compound & symmetry & system & expt. & functional & remark & result \\
\hline
Rh$_{3}$Cr (11-20) & P-6m2 & 6.6 Å thick layer & - & DFT (PBEsol) & - & DOS within ~0.2 eV of E$_{F}$ 1.479 states/eV per atom; spin polarisation of the electronic states near the Fermi level 12.46 %; largest atomic spin magnetic moment 1.778 μB \\
HfRhGa & P-62m & - & - & LDA (VWN) & doubtful & DOS within ~0.2 eV of E$_{F}$ 0.613 states/eV per atom \\
α-W2C & P-3m1 & - & - & LAK & - & DOS within ~0.2 eV of E$_{F}$ 0.447 states/eV per atom; ⟨v$_{F}$⟩ 7.191 10⁵ m/s \\
Au3Ag2In & P-6m2 & (11-20) surface, 4.4 Å film & - & HSE12s & doubtful & DOS within ~0.2 eV of E$_{F}$ 0.309 states/eV per atom \\
Ti$_{2}$ZrSe$_{6}$ & P-3m1 & - & - & HSE06+D3(BJ) & - & DOS within ~0.2 eV of E$_{F}$ 0.075 states/eV per atom \\
AuZrGe$_{2}$ & P4/nmm & - & - & hybrid DFT (HSE06) & - & DOS within ~0.2 eV of E$_{F}$ 0.351 states/eV per atom; G$_{VRH}$ 56.61 GPa; Hill Young's modulus E$_{H}$ 147.9 GPa; elastic tensor component C$_{11}$ 185.1 GPa; elastic tensor component C$_{12}$ 123.5 GPa; elastic tensor component C$_{13}$ 89.40 GPa \\
Al$_{2}$Dy$_{6}$O & Fm-3m & - & - & DFT (r2SCAN) & - & DOS within ~0.2 eV of E$_{F}$ 1.888 states/eV per atom; spin polarisation of the electronic states near the Fermi level -58.43 %; largest atomic spin magnetic moment 4.685 μB \\
B2 AlIr & - & - & - & SCAN & - & DOS within ~0.2 eV of E$_{F}$ 0.239 states/eV per atom \\
SnCSi & P-3m1 & - & - & r2SCAN+SOC & - & DOS within ~0.2 eV of E$_{F}$ 0.070 states/eV per atom \\
YO$_{2}$ & Fm-3m & - & - & DFT (r2SCAN) & - & DOS within ~0.2 eV of E$_{F}$ 1.511 states/eV per atom; ⟨v$_{F}$⟩ 2.134 10⁵ m/s; total-energy difference E − E_C2/m 350.7 meV atom⁻¹ \\
AlTa & Cmmm & - & - & DFT (PBEsol) & - & DOS within ~0.2 eV of E$_{F}$ 0.362 states/eV per atom; ⟨v$_{F}$⟩ 5.665 10⁵ m/s; isotropically averaged Drude plasma energy 5.144 eV; direction-averaged ρλ 13.60 10⁻¹⁶ Ω m² \\
NiPd$_{2}$Sb$_{4}$ & R-3m & - & - & rev-vdW-DF2 & - & DOS within ~0.2 eV of E$_{F}$ 0.540 states/eV per atom \\
PtHf$_{2}$S$_{4}$Te$_{2}$ & P3m1 & - & - & r2SCAN+D3(BJ) & - & DOS within ~0.2 eV of E$_{F}$ 0.136 states/eV per atom \\
PtWZr$_{6}$ & I4/mmm & - & - & optPBE-vdW & - & DOS within ~0.2 eV of E$_{F}$ 1.171 states/eV per atom \\
BiSnAu$_{2}$In & C2/m & - & - & DFT (PBEsol) & - & DOS within ~0.2 eV of E$_{F}$ 0.392 states/eV per atom \\
Ga$_{3}$InAsSb$_{3}$ & R3m & - & - & DFT (LDA) & - & DOS within ~0.2 eV of E$_{F}$ 0.068 states/eV per atom \\
Rh$_{2}$LaSrN$_{2}$ & P-4m2 & - & - & TPSS & - & DOS within ~0.2 eV of E$_{F}$ 0.349 states/eV per atom \\
Co$_{4}$N & Pm-3m & (111) plane strained biaxially by -3% & Co4N (Pm-3m): ordered moment 1.43 μB (film, for Co, 300 K, XMCD) & r2SCAN+SOC & - & DOS within ~0.2 eV of E$_{F}$ 0.777 states/eV per atom; largest atomic spin magnetic moment 2.077 μB; largest absolute orbital contribution to an atom's magnetic moment 0.075 μB \\
L12 CrPt3 & Pm-3m & +1.5% biaxial strain in the (001) plane & unstrained CrPt3 (Pm-3m): ordered moment 2.22 μB (for Cr, 300 K, ordered alloy) & r2SCAN+SOC & - & DOS within ~0.2 eV of E$_{F}$ 1.223 states/eV per atom; largest atomic spin magnetic moment 3.252 μB; largest absolute orbital contribution to an atom's magnetic moment 0.149 μB \\
InPd$_{3}$ & Pm-3m & - & - & hybrid DFT (HSE06) & - & DOS within ~0.2 eV of E$_{F}$ 0.487 states/eV per atom; ⟨v$_{F}$⟩ 5.233 10⁵ m/s \\
InSi5 & P4/mmm & - & - & optB88-vdW & - & DOS within ~0.2 eV of E$_{F}$ 0.453 states/eV per atom \\
MoPt2-type Pt$_{2}$V & - & - & - & DFT (LDA) & - & DOS within ~0.2 eV of E$_{F}$ 0.685 states/eV per atom; ⟨v$_{F}$⟩ 4.636 10⁵ m/s \\
ZrNbAs & I4/mmm & +1.6% biaxial strain in the (001) plane, other dimensions held & - & AM05 & - & DOS within ~0.2 eV of E$_{F}$ 0.548 states/eV per atom \\
AlRu$_{3}$Mo$_{4}$ & P4/mmm & at the lattice parameters of Ta$_{4}$Ru$_{3}$Al & - & DFT (r2SCAN) & - & DOS within ~0.2 eV of E$_{F}$ 0.943 states/eV per atom \\
NiNbSi$_{2}$ (100) & P4/nmm & 8.9 Å thick layer & - & hybrid DFT (HSE06) & - & DOS within ~0.2 eV of E$_{F}$ 0.287 states/eV per atom; spin polarisation of the electronic states near the Fermi level -12.09 %; largest atomic spin magnetic moment 0.605 μB \\
AlMg$_{3}$Ba$_{2}$ & R-3m & - & - & DFT (r2SCAN) & - & DOS within ~0.2 eV of E$_{F}$ 0.816 states/eV per atom; isotropically averaged Drude plasma energy 3.337 eV; bare in-plane plasma frequency ω$_{p}$,ab 3.140 eV; c-axis Drude plasma frequency 3.700 eV; direction-averaged ρλ 18.85 10⁻¹⁶ Ω m²; basal-plane ρλ 21.48 10⁻¹⁶ Ω m² \\
PbGa$_{4}$Zn$_{3}$Sr$_{2}$ & P-4m2 & uniaxial strain ∥ [110]: +0.8% & - & mBEEF & - & DOS within ~0.2 eV of E$_{F}$ 0.327 states/eV per atom \\
Ni$_{2}$Pt$_{4}$Fe$_{3}$ (100) & C2/m & 7.8 Å thick layer & - & HSE12s & - & DOS within ~0.2 eV of E$_{F}$ 0.316 states/eV per atom; largest atomic spin magnetic moment 3.780 μB \\
NiIrSb & P4/nmm & - & - & r2SCAN+rVV10 & - & DOS within ~0.2 eV of E$_{F}$ 0.143 states/eV per atom \\
CuAs & P-3m1 & - & - & rev-vdW-DF2 & - & DOS within ~0.2 eV of E$_{F}$ 0.379 states/eV per atom; ⟨v$_{F}$⟩ 7.486 10⁵ m/s \\
W & P6/mmm & - & - & mBEEF & - & DOS within ~0.2 eV of E$_{F}$ 1.270 states/eV per atom; ⟨v$_{F}$⟩ 3.787 10⁵ m/s \\
PtZn7 & Fm-3m & +1.5% biaxial strain in the (110) plane, other dimensions held & - & DFT (PBEsol) & - & DOS within ~0.2 eV of E$_{F}$ 0.242 states/eV per atom; average in-plane stress (σ$_{xx}$ + σ$_{yy}$)/2 (tensile > 0) 3.734 GPa \\